Simulation summary

Formula	Symmetry	Theory	Average volume per atom [Å³/atom]	observed
ScVB3	Cmcm	DFT-r2SCAN	9.6	-
Br1 Cd1 I2 K1	P4/mmm	DFT-HSE06	39.0	-
GeO2	Pa-3	DFT-HSE06	8.6	GeO2 (P42/mnm): volume 9.23 Å³/atom (diffraction)
Cd1 Hg2 O6 S1	P-1	r2SCAN+rVV10	14.4	volume 14.59 Å³/atom (diffraction)